First-principles data

r²SCAN run on Y-Ga-Sn compound Y5Ga2Sn (No. 140) finished: energy above hull = 0.0 meV/atom, cohesive energy = 4.39 eV/atom, states at Fermi level = 0.62 per eV per atom, unenhanced Sommerfeld coefficient = 11.68 mJ/(mol K²), density = 5.46 g/cm³, formation energy with spin-orbit coupling = -0.703 eV/atom
r²SCAN run on Sr2Pd4Sn3Sb (strontium palladium tin antimonide) (No. 115) finished: energy above hull = 25 meV/atom, cohesive energy = 3.99 eV/atom, states at Fermi level = 0.45 per eV per atom, unenhanced Sommerfeld coefficient = 10.5 mJ/(mol K²), density = 7.64 g/cm³, formation energy with spin-orbit coupling = -0.751 eV/atom
r²SCAN+rVV10 run on La-Co compound La2Co3 (No. 164) finished: energy above hull = 37 meV/atom, cohesive energy = 4.69 eV/atom, states at Fermi level = 0.68 per eV per atom, unenhanced Sommerfeld coefficient = 8.00 mJ/(mol K²), density = 6.64 g/cm³
r²SCAN run on Ag3Sc3SnSe8 (silver scandium tin selenide) (No. 166) finished: energy above hull = 41 meV/atom, cohesive energy = 4.02 eV/atom, states at Fermi level = 0.03 per eV per atom, unenhanced Sommerfeld coefficient = 1.1 mJ/(mol K²), density = 5.72 g/cm³, formation energy with spin-orbit coupling = -1.073 eV/atom
r²SCAN run on Hf2GeN (P63/mmc) finished: energy above hull = 119 meV/atom, cohesive energy = 6.53 eV/atom, states at Fermi level = 0.34 per eV per atom, unenhanced Sommerfeld coefficient = 3.16 mJ/(mol K²), density = 12.13 g/cm³, formation energy with spin-orbit coupling = -1.185 eV/atom
r²SCAN run on Cs3Rh2O6 (R-3) finished: energy above hull = 0.0 meV/atom, cohesive energy = 3.96 eV/atom, states at Fermi level = 0.11 per eV per atom, unenhanced Sommerfeld coefficient = 2.9 mJ/(mol K²), density = 5.41 g/cm³
r²SCAN run on Ta-Nb-Au compound TaNb2Au (No. 99) finished: energy above hull = 62 meV/atom, cohesive energy = 6.13 eV/atom, states at Fermi level = 0.82 per eV per atom, unenhanced Sommerfeld coefficient = 7.72 mJ/(mol K²), density = 13.16 g/cm³, formation energy with spin-orbit coupling = -0.094 eV/atom
r²SCAN+U+rVV10, harmonic run on tungsten(VI) oxide (WO3) (No. 62) finished: ratio of the lowest phonon gap's upper edge to its lower (1 if there is no gap) by r2SCAN+U = 1.16, zero-point energy by r2SCAN+U = 75.3 meV per atom, vibrational entropy at 298 K by r2SCAN+U = 78.0 J/(mol K) [measured: WO3 (P21/c): standard entropy 75.92 J/(mol K) (298.15 K, evaluated compilation)]